At the PBE+D3(BJ) level, an isolated sheet of hexagonal niobium diselenide in P63/mmc (4 layers thick) shows a cleavage energy of 0.6 J/m2. According to PET-OMAD-S (machine-learned potential), half-Heusler FeSbTa has a K_0 of 161 GPa. At the r2SCAN level, Ge:Ga ([Ga] = 10^19.25 cm⁻³) grown at 900 °C shows a log10 of the p-type carrier density in 1/cm³ of 19.25 and an acceptor ionization energy of 0.00847 eV. At the r²SCAN level, tetragonal B2GaIr5Mg2 in P4/mbm shows a width of the spectral range with hyperbolic behavior of 0.00 eV, a CIE 1976 a,b chroma of 2, a lightness index L* of 72, an a* (+ red, − green) of 2, a CIE b* of -1 and a lowest plasma energy ħω_p over all polarisations of 3.98 eV. According to LDA, nitratine (NaNO3) in R-3c (+0.75% biaxial strain in the (11-20) plane) has a calculated smallest direct gap of 3.161 eV. At the LDA level, orthorhombic Mo3Ta in Cmmm shows a density of states within about 0.2 eV of the Fermi energy of 0.473 states/eV per atom and a mean magnitude of the group velocity on the Fermi surface of 7.304 10⁵ m/s. At the evGW0 from PBE level, triclinic Ga2InSSe2 in P1 shows an evGW0 direct band gap of 1.96 eV. At the r2SCAN+rVV10 with independent particles and r2SCAN+rVV10's gap level, rhombohedral GaInS2 in R3m shows an ε_∞ (IPA) of 6.96 and a spread of the absorption onset energy E_onset between polarisations of 1.12 eV. According to r²SCAN, trigonal Eu2GaGe3 in P-3m1 has a shear modulus of elasticity of 41 GPa and an E-modulus of 100 GPa. At the G0W0 with spin-orbit coupling level, Li3VO4 in I-42m shows a calculated electronic band gap of 6.9 eV. Measurements on Li3VO4 (Pmn21) find an optical gap of 3.87 eV (single crystal, UV-visible transmission edge). According to GGA-PBE, rock-salt BaS in Fm-3m (-0.75% biaxial strain in the (111) plane) has a volume of 33 A^3/atom. In experiments on unstrained BaS (Fm-3m), the volume is 32.58 Å³/atom (diffraction). According to HSE, orthorhombic GeP2S in Pmn21 has a calculated min. direct gap of 1.04 eV. According to r²SCAN, Li2IrPt in Imm2 has a theoretical density of 12.43 g/cm^3 and a total DOS at the Fermi energy of 0.41 per eV per atom. According to GGA-PBEsol, MgCdSeS in Pc (2 + 2 superlattice) has a theoretical density of 4.066 g/cm^3, a mean distance to the closest neighbouring atom of 2.494 angstrom, a lattice constant a of 7.194 angstrom, a b-axis lattice constant of 8.305 angstrom, a cell length c of 7.194 angstrom and a lattice parameter β (conventional cell) of 109.7 degrees. According to r²SCAN, hexagonal GdPdSb in P63mc has a negative of the reaction energy for N2 uptake of 1.64 eV per molecule and a first-step N2 uptake by mass of 3.6 %. At the r²SCAN level, monoclinic Co4Si2Ta3 in Cm shows a theoretical density of 12.24 g/cm^3, a decomposition energy ΔE_d (compound minus competing phases) of 39 meV atom⁻¹, an atomisation energy per atom of 6.25 eV atom⁻¹ and a total DOS at the Fermi energy of 0.77 per eV per atom. At the r2SCAN+rVV10 level, gamma-MnS in P63mc shows a maximum magnetic moment on an individual atom of 4.11 μ_B, a saturation magnetization of 0.00 T and an energetic preference for ferromagnetism over the lowest-lying alternative ordering of -188 meV per magnetic atom. Measurements on it find an ordered moment of 5 μB (wurtzite, for Mn). According to r2SCAN+U+rVV10, orthorhombic Al2H3O6V in P212121 has a theoretical density of 3.83 g/cm^3 and a decomposition energy ΔE_d (compound minus competing phases) of 25 meV atom⁻¹. At the r²SCAN level, rhombohedral Cl4CsMn in R-3 shows a net spin moment of 0.7 μB/atom. At the r2SCAN+D4 level, hexagonal O3SbSc in P63mc shows a ΔH_f of -2.5 eV atom⁻¹. According to r2SCAN+rVV10, cubic LaRh2Zr in Pm-3m has a theoretical density of 9.07 g/cm^3, an atomisation energy per atom of 6.14 eV atom⁻¹ and a total DOS at the Fermi energy of 0.79 per eV per atom. At the PET-OMAD-S (machine-learned potential) level, alpha-Ti in P63/mmc (+0.5% uniaxial strain along [1-100]) shows a minimum optical phonon frequency ω_min at the Γ point (imaginary modes negative) of 127.2 cm-1. According to r2SCAN+rVV10, trigonal Bi2Br3Cl3 in P312 (remark: with a line 91% as strong at 154 cm⁻¹) has a Raman shift of the strongest line from 120 to 400 cm⁻¹ of 235 cm-1. At the GGA-PBEsol level, GaAl3N4 in P-4m2 (+3% uniaxial strain along [001]) shows a G_VRH of 113.8 GPa, a Young's modulus E in the Hill approximation of 284.8 GPa, a single-crystal elastic constant C11 of 392.9 GPa, a single-crystal elastic constant C12 of 35.57 GPa and a single-crystal elastic constant C13 of 139.4 GPa. At the r2SCAN+rVV10 level, orthorhombic Cs2GaNaP2 in Ibam shows a net spin moment of 0.0 μB/atom. According to r2SCAN's bands with HSE06's correction to the gap (with spin-orbit coupling), CaAlTeBr3 in P3m1 (temperature: 300, carriers: holes, doping: 19) has a calculated energy gap including spin-orbit interaction of 3.25 eV. According to GGA-PBE, trigonal silicon carbide in P3m1 (under an applied pressure of 2.5 GPa) has a calculated electronic band gap of 1.7 eV. In the lab, SiC (4H, P63mc) at ambient pressure shows a band gap of 3.26 eV (indirect). According to a calculation of effective masses (r2SCAN on HSE06's structure, without spin-orbit coupling), tetragonal copper zinc silicon selenide in I-4 has a m_h* along the lightest direction of 0.90 m_e, a hole effective mass in the heaviest direction of 1.08 m_e, a separation ΔE between the top valence band and the next lower band at the hole band edge of 0.08 eV, a minimum energy separation to the next conduction band for states near the CBM of 0.92 eV, a minimum VB1–VB2 splitting over states near the VBM of 0.01 eV and an average effective mass of the heavier carrier (r2SCAN) of 1.01 m_e. According to r2SCAN+rVV10, ilmenite cadmium metastannate in R-3 has a theoretical density of 7.20 g/cm^3, a decomposition energy ΔE_d (compound minus competing phases) of 7 meV atom⁻¹ and an atomisation energy per atom of 4.38 eV atom⁻¹. Measurements on CdSnO3 (perovskite type, Pnma) find a density of 7.615 g/cm³ (X-ray cell volume). According to GGA-PBEsol, ZrSc3Ru4 in Im-3m has a v_L (polycrystal) of 5.744 km/s, a polycrystalline transverse sound velocity of 3.016 km/s and a Debye temperature from elastic constants of 397.9 K. At the r²SCAN level, tetragonal Ga4NbNi5 in P4/nmm shows a shear modulus of elasticity of 48 GPa and an E-modulus of 133 GPa. At the RPBE level, rutile germanium oxide in P42/mnm shows a m_e* of 0.24 m_e.